Computed values

1. PtHg [P4/mmm]: r²SCAN Pt 5d electron count per atom (filled states) 9.3, centroid of the occupied Pt 5d PDOS (E$_{F}$ = 0) -2.68 eV, Hg 5d electron count per atom (filled states) 9.9, centroid of the occupied Hg 5d PDOS (E$_{F}$ = 0) -7.71 eV
2. thallium cadmium chloride [Pnma]: r2SCAN and r2SCAN+rVV10 maximum polar-mode LO frequency ω$_{LO}$ 244 1/cm
3. Hg$_{3}$STe$_{2}$ [P3m1]: GGA-PBEsol minimum optical phonon frequency ω$_{min}$ at the Γ point (imaginary modes negative) 17.02 1/cm
4. CsAs$_{2}$Se$_{4}$ [P$\bar{1}$]: HSE theoretical energy band gap 1.9 eV
5. (100)-oriented TlSnPS$_{4}$ surface [Pna2$_{1}$], 2 S termination above P, from the bulk band edges: r2SCAN+rVV10 surface electron affinity 3.9 eV
6. Ag$_{3}$(NO$_{3}$)$_{2}$(N$_{3}$) [Cmc2$_{1}$]: r2SCAN with spin–orbit coupling hole-band spin splitting 4 meV, spin-splitting parameter α of the valence band 0.05 eV Å, conduction-band spin splitting 1 meV
7. MgPb$_{2}$SnS$_{4}$ [C2/m]: r²SCAN transverse sound velocity v$_{t}$ of the polycrystalline aggregate 2.292 km/s, Debye temperature Θ$_{D}$ from the average sound velocity 263.2 K
8. PaCoGeH [P$\bar{6}$m2]: r²SCAN 450 nm reflectance 49 %, 550 nm reflectance 52 %, 633 nm reflectance 56 %, 650 nm reflectance 56 %
9. IrGa on 4H-SiC(0001): r²SCAN interface energy 1.00 J m⁻²
10. ZnTiSb$_{2}$O$_{6}$ [P1]: r²SCAN (remark: signs depend on the cell's orientation) electro-optic tensor element r$_{12}$ 1.29 pm/V, electro-optic tensor element r$_{53}$ -1.18 pm/V, electro-optic tensor element r$_{62}$ -0.83 pm/V, electro-optic tensor element r$_{31}$ 0.83 pm/V, electro-optic tensor element r$_{63}$ -0.71 pm/V, electro-optic tensor element r$_{52}$ 0.33 pm/V
11. Y$_{2}$Pt$_{4}$In$_{3}$Sn [P$\bar{4}$m2]: r²SCAN Y 4d partial density of states at the Fermi level per eV per Y atom 0.56, Pt 5d partial density of states at the Fermi level per eV per Pt atom 0.16, In 5s partial density of states at the Fermi level per eV per In atom 0.034, In 5p partial density of states at the Fermi level per eV per In atom 0.28, Sn 5s partial density of states at the Fermi level per eV per Sn atom 0.020, Sn 5p partial density of states at the Fermi level per eV per Sn atom 0.28
12. Co$_{4}$RhIr [Immm]: r²SCAN magnitude of m$_{s}$(Co) with SOC 2.09 Bohr magnetons, magnitude of m$_{s}$(Rh) with SOC 0.82 Bohr magnetons, magnitude of m$_{s}$(Ir) with SOC 0.74 Bohr magnetons, net spin magnetisation including spin-orbit coupling 9.36 μB per formula unit
13. Mn$_{3}$WN$_{4}$ [I$\bar{4}$2m]: r²SCAN formation energy from the elements -0.6 eV atom⁻¹
14. monoclinic zirconia, aluminum replacing zirconium paired with strontium replacing zirconium (AlZr–SrZr): HSE (remark: the host may rearrange around Al_Zr–Sr_Zr(0)) μ$_{spin}$(q = 0) 1 Bohr magnetons
15. RaSb$_{2}$F$_{12}$ [C2]: HSE theoretical lowest direct bandgap 7.47 eV, theoretical band gap including spin-orbit coupling 7.46 eV, theoretical lowest direct energy gap with spin–orbit effects 7.46 eV
16. CdPd₆Ce [P4/mmm, no. 123]: r²SCAN CIE L* 77, color coordinate a* 1, yellowness (b*) -5, C* value in CIELAB color space 5
17. ZrAu3 [Pmmn], (010) surface, ending in half a plane of ZrAu over 2 Au: r²SCAN outward relaxation of surface Zr atoms relative to the slab center -0.45 Å, outward relaxation of surface Au atoms relative to the slab center -0.20 Å
18. Sc$_{2}$ZrCo [P4/mmm]: r²SCAN position of the reflectivity dip 660 nm, reflectance at the dip 50 %
19. K$_{3}$AuSe$_{2}$ [R$\bar{3}$c], electron carriers: HSE06 with spin–orbit coupling (PF/τ)_max (300 K) 3.6 ×10¹⁰ W/(m K² s), (PF/τ)_max (600 K) 9.8 ×10¹⁰ W/(m K² s), (PF/τ)_max (900 K) 17 ×10¹⁰ W/(m K² s)
20. Ca$_{2}$ZnSi$_{2}$O$_{7}$ [P$\bar{4}$2$_{1}$m]: r2SCAN+rVV10 volume 13 Å3/atom; vs lab value: volume 12.80 Å³/atom (diffraction)
21. hexagonal carbon (0001)/trinickel phosphide (110): r2SCAN+rVV10 work of separation W$_{sep}$ 0.51 J m⁻², minimum interfacial distance 3.03 Å, contact potential difference -0.45 eV
22. NiGe(001) contact to Ge(001) with carbon substituted for germanium at the interface, 1.03×10¹⁴ per cm²: r²SCAN (remark: another sort of site lies lower; the contact is strongly strained; an idealized interface; this method failed its lab check) ΔE vs. main interface site (Ge site, Ge interior) 0.69 eV, energy change on moving the dopant from the main interface site to the Ge lattice site in the seventh atomic layer on the Ge side 0.60 eV, ΔE (substituting for Ge in Ge atomic layer 3, relative to the main interface site) 0.15 eV, solute energy relative to the main interface site (Ge site, second atomic layer on the Ge side) 0.03 eV, energy on the substitutional site in the first atomic layer of Ge relative to the main interface site 0.00 eV, energy difference, interfacial interstitial minus principal interface site -0.52 eV
23. Y2UO6 [Immm]: HSE theoretical lowest direct bandgap 3.19 eV, theoretical band gap including spin-orbit coupling 2.99 eV, theoretical lowest direct energy gap with spin–orbit effects 3.09 eV
24. Sr$_{2}$PtAmO$_{6}$ [P2$_{1}$/c]: r²SCAN N$_{v}$ at room temperature 2.6e+20 per cm³, E(VB) − E(VB−1) in the spin channel of the valence-band maximum 0.00 eV, absolute energy difference between the majority- and minority-spin VBMs 0.47 eV